Computed values

| Formula | Symmetry | Case | measured | Method | Result |
|---|---|---|---|---|---|
| RbInHfF6 | P-31c, no. 163 | - | - | DFT-HSE06 | calculated bandgap 3.27 eV |
| Sc2InS | R3m, no. 160 | - | - | DFT-PBEsol | atomic volume 20.3 Å3/atom |
| InCu2Sn4 | R-3m | +2% biaxial strain in the (11-20) plane, other dimensions held | - | PET-OMAD-S (machine-learned potential) | lowest zone-center optical phonon frequency (negative if imaginary) 44.40 cm⁻¹ |
| MgMnGaO4 | P4_122, no. 91 | - | - | r²SCAN+U | effective mass of holes in the a–b plane 30 mₑ; hole eff. mass (c direction) 4.9 mₑ |
| mullite-type PbAlO(BO3) | - | - | - | DFT-r2SCAN | electron band mass 0.92 mₑ |
| Zr6AgIn | Pm-3 | - | - | DFT-r2SCAN | single-crystal elastic constant C11 202 GPa; single-crystal elastic constant C12 54.4 GPa; single-crystal elastic constant C44 43.3 GPa |
| BiSn4Te7 | P-3m1, no. 164 | - | - | r²SCAN+rVV10 | average volume of bismuth atoms by Bader partitioning 26.8 Å3; average volume of tin atoms by Bader partitioning 24.3 Å3; average volume of tellurium atoms by Bader partitioning 37.9 Å3 |
| Tl3Ca2USe6 | C2/m | - | - | r²SCAN+rVV10 | RMS atomic displacement (U, a axis, 298 K) 0.085 Å; RMS atomic displacement (U, b axis, 298 K) 0.083 Å; r.m.s. amplitude of thermal vibration of U along the c-axis at T = 298 K 0.096 Å; RMS atomic displacement (Se, a axis, 298 K) 0.107 Å; RMS atomic displacement (Se, b axis, 298 K) 0.107 Å; r.m.s. amplitude of thermal vibration of Se along the c-axis at T = 298 K 0.114 Å |
| TlNaCdO2 | C2/m | - | - | DFT-r2SCAN | electron band mass 0.33 mₑ |
| Sc6Mg5Ge | Cmmm | - | - | DFT-r2SCAN | average Bader charge of Sc 0.99 e; average Bader charge of Ge -2.69 e |
| Ba4LaIr3O12 | C2/m, no. 12 | - | - | DFT-r2SCAN | number of electrons in occupied 5p states per Ba atom 5.9; occupied Ba 5p band center relative to the valence band maximum -12.36 eV; number of electrons in occupied 5d states per La atom 1.3; occupied La 5d band center relative to the valence band maximum -3.66 eV; number of electrons in occupied 4f states per La atom 0.3; occupied La 4f band center relative to the valence band maximum -2.72 eV |
| Pd2Au3 | C2/c, no. 15 | - | - | DFT-r2SCAN | atomic volume 16.4 Å3/atom |
| RbI3 | Pnma, no. 62 | - | - | r²SCAN+rVV10 | single-crystal elastic constant C11 20.3 GPa; single-crystal elastic constant C12 6.7 GPa; single-crystal elastic constant C13 11.1 GPa; single-crystal elastic constant C22 18.6 GPa; single-crystal elastic constant C23 7.5 GPa; single-crystal elastic constant C33 16.5 GPa |
| Li3SrMnN3 | R-3, no. 148 | at 600 K | - | DFT-r2SCAN | cubic anharmonicity of the forces at classical thermal amplitudes as a percentage of the harmonic term 25; percent of heat-carrying phonon scattering due to four-phonon processes 9; Wigner coherence term as a percentage of total κL 19 |
| InSnO2F | P4mm | - | - | r²SCAN+rVV10 | effective mass of conduction electrons within the a–b plane 0.47 mₑ; electron effective mass along [001] 0.35 mₑ |
| LaMg2Sb2 | P-3m1, no. 164 | - | - | DFT-r2SCAN | rms electron speed at EF 0.54 ×10⁶ m/s; ω_log 9.2 meV; coupling-weighted RMS phonon energy 12 meV; Eliashberg function moment 2∫ω α²F(ω) dω 66 meV²; λ-weighted median phonon energy 7.8 meV; highest phonon energy ħω_max 31 meV |
| Al2.5Fe1.5C3 | R-3m, no. 166 | substitutionally disordered alloy | - | DFT-r2SCAN | energy of mixing 147.2 meV atom⁻¹; regular solution parameter Ω 1.099 eV per shared site; density ρ 3.95 g/cm^3; excess volume relative to Vegard's law 4.3 % |
| Ti2N2O | I4/mmm, no. 139 | - | - | DFT-r2SCAN | lowest zone-center optical phonon frequency (negative if imaginary) 207.5 cm⁻¹; average high-frequency dielectric constant 7.989; zero-frequency electronic refractive index (directional average) 2.826 |
| Cs2LiNp3S8 | P1, no. 1 | - | - | r²SCAN+rVV10 | valence-band effective DOS at 300 K 1.8e+20 cm⁻³; valence-band separation Ev1 − Ev2 within the VBM spin channel 0.02 eV; energy separation between the spin-up and spin-down valence-band maxima 0.73 eV |
| AlN | - | - | shear modulus 126 GPa (ceramic, hot-pressed), Young's modulus 320 GPa (ceramic, 170 W/m/K grade substrate), Poisson's ratio 0.238 (ceramic), C11 410 GPa, C12 148.5 GPa (single crystal, 300 K), C13 100 GPa | vdW-DF3-opt2 | shear modulus of a randomly oriented polycrystal 123 GPa; isotropic modulus of elasticity E 305 GPa; isotropic Poisson ratio ν 0.244; elastic modulus C11 383 GPa; elastic modulus C12 132 GPa; elastic modulus C13 100 GPa |
| CuAl2O4 | I41/amd | - | - | r²SCAN+U | shear modulus 94 GPa; elastic modulus (E) 245 GPa |
| K4P21I | Cmcm, no. 63 | - | - | r²SCAN+rVV10 | average Bader charge of K 0.83 e; average Bader charge of P -0.12 e; average Bader charge of I -0.83 e |
| Ag7Au2In2 | C2/m, no. 12 | - | - | DFT-r2SCAN | ε2^inter(0.5 eV) 109; ε2^inter(0.75 eV) 60; ε2^inter(1 eV) 43; ε2^inter(1.25 eV) 29; ε2^inter(1.5 eV) 18; ε2^inter(2 eV) 7.5 |
| V6Ga2P | P-62m | - | - | DFT-r2SCAN | single-crystal elastic constant C11 242 GPa; single-crystal elastic constant C12 91.8 GPa; single-crystal elastic constant C13 49.9 GPa; single-crystal elastic constant C33 166 GPa; single-crystal elastic constant C44 95.9 GPa |